Computed values

compound & space group & system & functional & result & experiment \\
\hline
Cs$_{3}$Li$_{3}$Sb$_{2}$ & R$\bar{3}$m, rhombohedral & - & r²SCAN & crystallographic density D$_{x}$ 3.43 g/cc; energy above the lowest-energy combination of other phases 33 meV/atom; cohesive energy 2.11 eV/atom & - \\
W$_{5}$CoC$_{6}$ & P$\bar{6}$2m, hexagonal & - & r²SCAN & maximum magnetic moment on an individual atom 1.40 Bohr magnetons; magnetic polarization J 0.00 T; absolute DOS spin polarization at E$_{F}$ 0.0 %; E(lowest non-FM order) − E(FM) -16 meV per magnetic atom & - \\
KSeO$_{2}$F & Pnma, orthorhombic & - & r2SCAN+rVV10 & net spin moment 0.00 μ_B/atom & - \\
Hf3CoOs3Si2 & P-62m & - & r²SCAN & V/N 15.5 A^3/atom & - \\
SbBr$_{2}$F & Ama2, orthorhombic & - & r2SCAN+D4 & crystallographic density D$_{x}$ 4.32 g/cc; energy above the lowest-energy combination of other phases 23 meV/atom & - \\
Zn$_{2}$ScNbO$_{6}$ & R3, rhombohedral & - & r²SCAN & ε$_{s}$ 30.0 & - \\
SbAs & R3m & - & r²SCAN & V/N 26.7 A^3/atom & SbAs (R-3m): volume 25.35 Å³/atom (diffraction) \\
Rb2IBr & P4/mmm & - & GGA-PBE & G$_{H}$ 5.43 GPa; Young's modulus (Voigt–Reuss–Hill average) 13.86 GPa; highest Γ-point phonon frequency of the simulation cell 85.80 cm^-1; excess enthalpy over a mechanical mixture of Fm$\bar{3}$m RbI and Fm$\bar{3}$m RbBr 14.69 meV/atom; Poisson's ratio (Voigt–Reuss–Hill average) 0.277; isotropic aggregate V$_{P}$ 2.327 km s⁻¹ & - \\
shandite-type Ni$_{3}$Sn$_{2}$S$_{2}$ & R$\bar{3}$m, rhombohedral & at 5 GPa & GGA-PBEsol & intrinsic resistivity at 300 K 33.3 μΩ cm & Ni3Sn2S2 (R-3m) at ambient pressure: resistivity 40 μΩ cm (polycrystal, 98% dense, 300 K, Linseis LSR3-800) \\
CoSiP & Pmn21 & no spin & r²SCAN & V/N 12.9 A^3/atom & - \\
Sc$_{2}$RuZn$_{3}$ & R$\bar{3}$m, rhombohedral & - & r²SCAN & enthalpy of formation -0.46 eV/atom & - \\
rhombohedral perovskite LaAlO$_{3}$ & - & - & SCAN & V/N 10.8 A^3/atom & volume 11.05 Å³/atom (diffraction) \\
Hf2ZrTi6 & P6/mmm & - & r²SCAN & enthalpy of formation 0.01 eV/atom & - \\
Zn$_{2}$(TeO$_{3}$)Cl$_{2}$ & Pccn, orthorhombic & - & r2SCAN+D4 & exfoliation energy (E$_{exf}$) 17.6 meV/Å² & - \\
AgIr(PO$_{4}$)$_{2}$ & P$\bar{1}$, triclinic & - & HSE & enthalpy of formation -1.48 eV/atom & - \\
Ba$_{4}$CaS$_{5}$ & R$\bar{3}$m, rhombohedral & - & r2SCAN+rVV10 & crystallographic density D$_{x}$ 4.07 g/cc; energy above the lowest-energy combination of other phases 33 meV/atom; cohesive energy 5.07 eV/atom & - \\
MgZnSSe & P3m1, trigonal & -1.5% biaxial strain in the (0001) plane & GGA-PBEsol & second-order elastic constant C$_{33}$ 120.5 GPa; second-order elastic constant C$_{44}$ 15.49 GPa; strain energy per atom 3.898 meV/atom; mean in-plane stress (negative in compression) -1.685 GPa; Poisson's ratio (Voigt–Reuss–Hill average) 0.353; isotropic aggregate V$_{P}$ 4.947 km s⁻¹ & - \\
Sc$_{2}$InN$_{3}$ & I4/mmm, tetragonal & +2.4% uniaxial strain along [001] & PET-OMAD-S (machine-learned potential) & V/N 11.8 A^3/atom & - \\
ScTaS$_{4}$ & P2, monoclinic & - & derived from perturbation theory for the dielectric response (r2SCAN) & maximum principal refractive index n$_{max}$ 3.22; maximum principal value of the scandium Born effective charge tensor 5.80 e & - \\
Au$_{3}$TaTe$_{4}$ & P$\bar{4}$3m, cubic & - & r2SCAN+rVV10 & minimum site-exchange energy of two unlike atoms 2.42 eV & - \\
LaScS$_{3}$ & Pnma, orthorhombic & - & r²SCAN & enthalpy of formation -2.39 eV/atom & - \\
Cs$_{2}$Mn$_{4}$SnAs$_{2}$ & I4/mmm, tetragonal & - & r2SCAN+rVV10 & enthalpy of formation -0.42 eV/atom & - \\
Hf$_{2}$CO & P$\bar{3}$m1, trigonal & on the lattice of Hf2CN & r²SCAN & calculated bandgap 0.00 eV & - \\
BiFeO3 & P213 & - & PBE+U & crystallographic density D$_{x}$ 7.61 g/cc & BiFeO3 (R3c): density 8.4 g/cm³ \\
UB$_{4}$ & P4/mbm, tetragonal & - & the free ion's multiplets & effective magnetic moment of the free f ion at 300 K 3.8 Bohr magnetons & - \\
Mg$_{3}$Hf$_{2}$Pd$_{3}$ & P4mm, tetragonal & - & r²SCAN & crystallographic density D$_{x}$ 8.74 g/cc; energy above the lowest-energy combination of other phases 0 meV/atom; cohesive energy 4.35 eV/atom; N(E$_{F}$) 0.47 per eV per atom & - \\
Ba$_{3}$Cd$_{2}$O$_{3}$Se$_{2}$ & R3m, rhombohedral & - & r2SCAN+rVV10 & V/N 24.2 A^3/atom & - \\
TiNb & Cmmm, orthorhombic & - & GGA-PBE & crystallographic density D$_{x}$ 6.64 g/cc; cohesive energy 6.10 eV/atom; N(E$_{F}$) 1.75 per eV per atom & - \\
BaLuInTe$_{4}$ & Pnma, orthorhombic & - & HSE & calculated smallest direct gap 1.19 eV & - \\
CsSbO$_{2}$ & C2/c, monoclinic & - & DD-RSH-CAM with spin-orbit coupling & calculated DD-RSH-CAM E$_{g}$(min. direct) − E$_{g}$(fundamental) 0.08 eV & - \\
NiHPO$_{4}$·H$_{2}$O & Cmc2$_{1}$, orthorhombic & - & r2SCAN+U & crystallographic density D$_{x}$ 2.83 g/cc; energy above the lowest-energy combination of other phases 11 meV/atom & - \\
Zn4GeSiO8 & I-4 & neutral O vacancy (next to 1 Si), 28-atom cell & HSE & calculated maximum bandgap in the neighbourhood of the Fermi energy 3.708 eV; calculated energy separation between the highest filled and lowest empty states 3.708 eV & - \\